Computed values

With r2SCAN, harmonic, we obtain for BiSb7O19 (Pc) a band-edge frequency ratio f_upper/f_lower of the first phononic bandgap calculated with r2SCAN (1 if no gap exists) of 1, a zero-point energy (r2SCAN) of 72.9 meV/atom and a vib. entropy (298 K, r2SCAN) of 483 J/(mol K).
Calculations on intermetallic WRh2Al (No. 123) with r2SCAN meta-GGA yield a lowest optical phonon frequency at Γ (imaginary shown as negative) of 140.0 cm^-1, a mean linear expansion coefficient α at 300 K of 7.281 ppm/°C, a Grüneisen parameter at 300 K of 2.097, a Cp at 300 K of 93.24 J/(mol K) and an entropy at 298.15 K of 114.60 J/(mol K).
Calculations on intermetallic VPd6Au (No. 123) with r2SCAN meta-GGA yield an energy above hull (E_hull) of 0.0 meV/atom, a cohesive energy per atom of 4.29 eV/atom, a density of states at the Fermi level of 0.99 per eV per atom, an unrenormalised electronic heat capacity coefficient of 18.64 mJ/(mol K²), a crystal density of 12.28 g cm⁻³ and an E_form (SOC) of -0.205 eV/atom.
With r2SCAN meta-GGA, we obtain for ordered TiGe0.25Si1.75 (No. 24) an energy above hull (E_hull) of 45 meV/atom, a cohesive energy per atom of 5.11 eV/atom, a density of states at the Fermi level of 0.36 per eV per atom, an unrenormalised electronic heat capacity coefficient of 2.55 mJ/(mol K²) and a crystal density of 4.49 g cm⁻³.
Calculations on LaS2 (lanthanum disulfide) (No. 62) with r2SCAN meta-GGA yield a CV,m at 50 K of 18.9 J/(mol K), a CV,m at 100 K of 43.8 J/(mol K), a CV,m at 200 K of 63.3 J/(mol K), a CV,m at 298 K of 69.0 J/(mol K), a CV,m at 600 K of 73.2 J/(mol K) and a CV,m at 1000 K of 74.4 J/(mol K).
With r2SCAN meta-GGA, we obtain for ZrVAs (zirconium vanadium arsenide) (No. 139) an energy above hull (E_hull) of 0.0 meV/atom, a cohesive energy per atom of 5.39 eV/atom, a density of states at the Fermi level of 0.52 per eV per atom, an unrenormalised electronic heat capacity coefficient of 3.66 mJ/(mol K²) and a crystal density of 7.14 g cm⁻³.
Calculations on Ca2FePtO6 (calcium iron platinum oxide) (No. 12) with r2SCAN+U yield an energy above hull (E_hull) of 46 meV/atom, a density of states at the Fermi level of 0.53 per eV per atom, an unrenormalised electronic heat capacity coefficient of 12.6 mJ/(mol K²), a crystal density of 6.18 g cm⁻³ and an E_form (SOC) of -2.040 eV/atom.
With r2SCAN meta-GGA, we obtain for ScGe2 (Cmcm) an energy above hull (E_hull) of 21 meV/atom, a cohesive energy per atom of 4.50 eV/atom, a density of states at the Fermi level of 0.37 per eV per atom, an unrenormalised electronic heat capacity coefficient of 2.61 mJ/(mol K²) and a crystal density of 5.72 g cm⁻³.
With PBEsol+DMFT, we obtain for delafossite PdCoO2 (R-3m) (+3% shear strain between [1-100] and [0001]) a Sommerfeld coefficient of 1.444 mJ/(mol K²). Experiment gives unstrained PdCoO2 (R-3m) a Sommerfeld coefficient of 1.28 mJ/(mol K²).
With PBEsol+DMFT, we obtain for intermetallic VPd2Au (No. 123) a Sommerfeld coefficient of 12.448 mJ/(mol K²).
With r2SCAN meta-GGA, we obtain for CoRhPd (I4mm) an energy above hull (E_hull) of 37 meV/atom, a cohesive energy per atom of 4.74 eV/atom, a density of states at the Fermi level of 0.63 per eV per atom, an unrenormalised electronic heat capacity coefficient of 4.44 mJ/(mol K²) and a crystal density of 11.03 g cm⁻³.
Calculations on ordered Ga0.75Al0.25P (No. 215) with r2SCAN meta-GGA yield a vibrational entropy S_vib at T = 50 K of 3.4 J/(mol K), a vibrational entropy S_vib at T = 100 K of 12.8 J/(mol K), a vibrational entropy S_vib at T = 200 K of 32.6 J/(mol K), a vibrational entropy S_vib at T = 298 K of 48.4 J/(mol K), a vibrational entropy S_vib at T = 600 K of 80.4 J/(mol K) and a vibrational entropy S_vib at T = 1000 K of 105.4 J/(mol K).